MoHfC (R3m) was studied in DFT (LDA), where its electronic DOS in a window of about ±0.2 eV centered on the Fermi energy equals 0.635 states/eV per atom and its avg. Fermi velocity vF equals 3.395 10⁵ m/s. Within DFT (r2SCAN), scandium phosphide (P-6m2) is found to have a mass density of 3.22 g cm⁻³, an E_coh of 5.06 eV per atom and a N(EF) of 0.073 per eV per atom. Experimentally, ScP (Fm-3m) has a cohesive energy of 1062 kJ/mol, or 5.503 eV per atom (heats of formation). Experimentally, ScP (NaCl type, Fm-3m) has a density of 3.365 g/cm³ (powder, x-ray density). Within optB86b-vdW, PbBiTe3 (R3m) is found to have an average volume per atom of 34.1 Å³ per atom. Ru5V2TiGe2 (R-3m) was studied in DFT (r2SCAN), where its decomposition energy (negative if stable) equals 9 meV/atom and its N(EF) equals 0.47 per eV per atom. Cs2Au2Hg (P-4m2) was studied in DFT (PBE), where its mass density equals 6.62 g cm⁻³, its decomposition energy (negative if stable) equals 29 meV/atom and its E_coh equals 1.81 eV per atom. monoclinic fergusonite lutetium niobate was studied in DFT (r2SCAN), where its compression modulus equals 162 GPa. Within PBEsol, at 300 K with vibrations, PaPrB4C4 (P4/m) is found to have a vibrationally corrected PBEsol equilibrium volume at 300 K of 10.57 Å³ per atom. Within PBE force theorem, mean field, PdNi2O3 (P-3m1) (transition: Néel) is found to have a MFA Néel temperature from force-theorem Jij of 758 K. SnZrTe (P4/nmm) was studied in DFT (PBEsol), where its phonon-limited resistivity along the most conductive direction at 300 K equals 21.24 μΩ-cm, its maximum-to-minimum directional resistivity ratio equals 7.55, its phonon-limited electrical resistivity at 77 K from the Ziman formula equals 4.84 μΩ-cm, its phonon-limited temperature coefficient of resistivity α (300 K) equals 0.358 % per K, its Drude transport lifetime τtr at T = 300 K equals 29.0 fs and its ħω_p (PBEsol) equals 2.38 eV. Within SevenNet-l3i5 (machine-learned potential), cubic sodium magnesium fluoride is found to have a compression modulus of 67 GPa. In experiments on NaMgF3 (Pnma), the bulk modulus is 75.6 GPa (single crystal, Brillouin scattering). Within r²SCAN+rVV10, SnPb3Se3I2 (P3m1) is found to have a largest principal effective mass of holes of 0.57 mₑ, an energy separation to the next band at the valence band maximum of 0.72 eV, a minimum energy separation to the next conduction band for states near the CBM of 0.69 eV, a smallest energy separation to the next band among states near the valence band maximum of 0.51 eV and a mean in-plane effective mass of holes mh* of 0.19 mₑ. IrNi3GdB (P6/mmm) was studied in DFT (r2SCAN), where its formation enthalpy equals -0.44 eV per atom. AlHf3N (Cmcm) was studied in PET-OMAD, quasi-harmonic to first order (on a structure that the potential relaxed and DFT didn't), where its average linear thermal expansion coefficient at 300 K (machine-learning potential) equals 7.5 10⁻⁶/K, its mean αL (ML potential, 300–1000 K) equals 8.2 10⁻⁶/K, its Grüneisen parameter γ at 300 K (MLIP) equals 1.38, its linear thermal expansion coefficient along the a axis at 300 K from a machine-learning potential equals 1.1 10⁻⁶/K, its coefficient of thermal expansion in the b direction at 300 K calculated with a machine learning interatomic potential equals 10.9 10⁻⁶/K and its αc (300 K, MLIP) equals 10.5 10⁻⁶/K. dicalcium ferrite (Pmc2_1) was studied in a study of an altermagnet's splitting in HSE06 (with r²SCAN+U+rVV10's k-mesh correction), where its HSE06 mean altermagnetic band splitting equals 0.033 eV. InP: the InP(110) surface with 2 O and 4 H added, and 1 P removed, structure 8cd503 was studied in PBEsol, where its energy relative to the initial configuration equals 0.10 eV. Within phonons alone in r²SCAN, at 300 K, Hg3AuCaCs (P3m1) is found to have an electronic mean free path ℓ at T = 300 K calculated with r²SCAN of 4.4 nm.